Simulation summary

We ran r²SCAN shifted to the HSE06 gap on NaIrCdH₆ [F4̄3m] and found that its refractive index n (λ → ∞) is 2.13, its high-frequency dielectric constant ε∞ is 4.53, its index of refraction n for 589 nm light is 2.18, its reciprocal dispersive power is 29, its photon energy hν at the 1 per micron onset of direct absorption is 5.41 eV and its calculated absorption edge offset above Eg is 0.80 eV.
When Zn₆As₅ [R3̄c] is calculated with r2SCAN, the real part of the dielectric function at 633 nm is 18 and the imaginary part of the relative permittivity at 633 nm is 3.6.
When hcp Li is calculated with r2SCAN, the principal EFG component Vzz at the Li site is 0.00 ×10²¹ V/m².
We ran r2SCAN on HfZr3Fe4 [P4/mmm] and found that its electronic density of states N(EF) with SO coupling is 0.41 per eV per atom and its cohesive energy with SOC is 5.21 eV atom⁻¹.
We ran r²SCAN+U on Co2GeO3 [P-1] (remark: without LO-TO splitting) and found that its highest Γ-point phonon frequency is 664 cm-1.
When P63/mmc Cd(0001) on P42/mnm ZnSb2O6(101) is calculated with r²SCAN+rVV10 (remark: this method failed a lab check: work of separation), the work of separation (WoS) is 1.29 J m-2.
We ran r2SCAN on Sr₃GaAlSn₂ [Imm2] and found that its imaginary part of the interband dielectric function at 0.5 eV is 2.8, its imaginary part of the interband dielectric function at 0.75 eV is 4.0, its imaginary part of the interband dielectric function at 1 eV is 10, its imaginary part of the interband dielectric function at 1.25 eV is 10, its imaginary part of the interband dielectric function at 1.5 eV is 11 and its imaginary part of the interband dielectric function at 2 eV is 15.
We ran r2SCAN on Ta₈Rh [I4/mmm] and found that its mean Ta Bader volume is 17.1 Å3 and its mean Rh Bader volume is 19.9 Å3.
We ran r2SCAN on ScZr₂Ir₃ [P4/mmm] and found that its Sc 3d electron count per atom (filled states) is 1.8, its scandium 3d band centre (filled states only, Fermi level at zero) is -3.08 eV, its Zr 4d electron count per atom (filled states) is 3.0, its zirconium 4d band centre (filled states only, Fermi level at zero) is -3.60 eV, its Ir 5d electron count per atom (filled states) is 8.0 and its iridium 5d band centre (filled states only, Fermi level at zero) is -3.40 eV.
We ran r2SCAN on Zr₃TiW₂Si₄ [Amm2] and found that its average volume per atom is 16 Å^3/atom.
When Zr₃C₂ [Fddd] is calculated with r2SCAN, the volumetric mass density is 6.28 g/cm3, the energy above the convex hull of competing phases is -15 meV per atom, the cohesive energy (E_coh) is 7.35 eV atom⁻¹ and the N(EF) is 0.29 per eV per atom.
When HfTi₂ZnN [P4/mmm] is calculated with r2SCAN, the reflectivity for light of wavelength 450 nm is 54 %, the reflectivity for light of wavelength 550 nm is 51 %, the reflectivity for light of wavelength 633 nm is 51 % and the reflectivity for light of wavelength 650 nm is 51 %.
We ran r2SCAN on Sr4InSi3 [Pmm2] and found that its stiffness coefficient c11 is 88.9 GPa, its stiffness coefficient c12 is 23.2 GPa, its stiffness coefficient c13 is 18.7 GPa, its stiffness coefficient c22 is 81.6 GPa, its stiffness coefficient c23 is 21.6 GPa and its stiffness coefficient c33 is 75.6 GPa.
When NH₄CuPO₄·H₂O [P2₁/c] is calculated with HSE06, the calculated band gap is 4.2 eV.
We ran LDA on MnCoAl₂ [P4/mmm] and found that its calculated band gap is 0.0 eV.
When a sulfur vacancy defect in MgCd₄S₅ [R3m] (site at 0 0 0.15, multiplicity 3, Wyckoff letter a) is calculated with r²SCAN+rVV10 with HSE06 band edges, the zero-phonon line (ZPL) for hole capture at q = +1 is 1.52 eV, the ⟨ħω⟩ (h⁺ capture, initial q = +1) is 13 meV and the classical energy barrier for hole capture by multiphonon emission at charge +1 is 0.04 eV.
When Zr₈C₃O₂ [C2/m] is calculated with r2SCAN, the reflectivity for light of wavelength 450 nm is 40 %, the reflectivity for light of wavelength 550 nm is 44 %, the reflectivity for light of wavelength 633 nm is 46 % and the reflectivity for light of wavelength 650 nm is 47 %.
As measured, CsSnCl3 (cubic perovskite, Pm-3m) has a band gap of 2.83 eV (powder, 300 K, UV-visible diffuse reflectance). When CsSnCl₃ [I4/mcm] is calculated with WC, the calculated minimum direct band gap is 0.980 eV.
We ran r²SCAN+rVV10 on Cu2HgSiTe3Se [Cm] (at 300 K) and found that its frequency at which the normalised accumulated lattice thermal conductivity reaches 50% is 22 cm-1 and its frequency at which the normalised accumulated lattice thermal conductivity reaches 90% is 77 cm-1.
When Rb₃BiO₃ [P2₁3] (T/K = 300) is calculated with r2SCAN, the frequency at which the normalised accumulated lattice thermal conductivity reaches 50% is 22 cm-1 and the frequency at which the normalised accumulated lattice thermal conductivity reaches 90% is 52 cm-1.
When interstitial Br in K8At5Br3 [R-3m] (in the growth that favours it most) is calculated with r²SCAN+rVV10 with HSE06 band edges, the formation energy at the VBM for charge state +1 is -0.06 eV, the formation energy at the VBM for charge state 0 is 1.40 eV and the formation energy at the VBM for charge state -1 is 3.30 eV.
When TaCo [Pm3̄m] (biaxial ε∥ = -2%, (001) plane) is calculated with PBEsol+DMFT (remark: not the ground state), the calculated band gap is 0.0 eV.
When V₈Ga₄B₃C [R3m] is calculated with SevenNet-l3i5 (machine-learned potential), the formation energy per atom is -0.4 eV atom⁻¹.
We ran HSE06 on an arsenic substitutional on silicon next to a hydrogen interstitial defect in zinc-blende SiGe [F4̄3m] (atomically ordered alloy) (remark: As_Si–H_i can rearrange into a lower defect; shallow levels aren't counted) and found that its upper limit of the stable charge-state range is 2 e.
We ran r²SCAN shifted to the HSE06 gap on HoBe3As3 [R-3] (remark: 4f levels left out) and found that its calculated absorption edge offset above Eg is 0.90 eV, its photon energy hν at the 10 per micron onset of direct absorption is 2.16 eV, its α_dir(589 nm) is 7.8 per μm and its ideal solar cell efficiency for a 0.5 μm thick absorber with direct absorption only is 9.9 %.
When La₂ZrAu₃Al₄ [P4̄m2] is calculated with r2SCAN, the real part of the dielectric function at 633 nm is -4.8 and the imaginary part of the relative permittivity at 633 nm is 17.
We ran r²SCAN with spin–orbit coupling on holes in SnGe3Te4 [Pmn21] (remark: The undoped crystal's own electrons and holes change the coefficient by 10 μV/K or more up to 10¹⁸ per cm³ at 600 K and up to 10¹⁹ at 900 K, and the second set's often at heavier doping and lower temperature too. Those values hang on the gap, and on giving electrons and holes the same relaxation time. r2SCAN usually makes a gap too narrow. HSE06 gives these bands a gap of 0.64 eV) and found that its 900 K Seebeck coefficient when doped to 1e+18 carriers per cubic centimeter is 155 μV/K, its 900 K Seebeck coefficient when doped to 1e+19 carriers per cubic centimeter is 307 μV/K, its 900 K Seebeck coefficient when doped to 1e+20 carriers per cubic centimeter is 264 μV/K and its 900 K Seebeck coefficient when doped to 1e+21 carriers per cubic centimeter is 106 μV/K.
When SrRhAl₄ [Pmma] is calculated with r2SCAN, the intraband plasma frequency is 3.96 eV, the r.m.s. Fermi speed is 6.47 ×10⁵ m/s, the ρλ is 21.5 ×10⁻¹⁶ Ω m², the ωp,min is 3.24 eV, the highest plasma frequency ωp in any direction is 4.54 eV and the resistivity × MFP along the best axis is 17.1 ×10⁻¹⁶ Ω m².
We ran HSE06 on Y on Ti's site next to interstitial H in anatase TiO2 [I41/amd] and found that its binding energy of the complex (Y(Ti)⁰ + Hᵢ⁺¹ → (Y(Ti)-Hᵢ)⁺¹, positive means attraction) is 0.32 eV and its binding energy of the complex (Y(Ti)⁻¹ + Hᵢ⁺¹ → (Y(Ti)-Hᵢ)⁰, positive means attraction) is 0.41 eV.
We ran r2SCAN on SrAgHf₇O₁₆ [P1] (remark: the magnetic order is undecided) and found that its net magnetization is 0.0 μ_B/atom.
When AuHfN [Pmmn] is calculated with r2SCAN, the real part of the dielectric function at 633 nm is -0.52 and the imaginary part of the relative permittivity at 633 nm is 5.6.
We ran r2SCAN on FeNiIr₂ [I4̄m2] and found that its Fe 3d electron count per atom (filled states) is 6.5, its iron 3d band centre (filled states only, Fermi level at zero) is -3.61 eV, its Ni 3d electron count per atom (filled states) is 8.8, its nickel 3d band centre (filled states only, Fermi level at zero) is -2.32 eV, its Ir 5d electron count per atom (filled states) is 8.0 and its iridium 5d band centre (filled states only, Fermi level at zero) is -3.77 eV.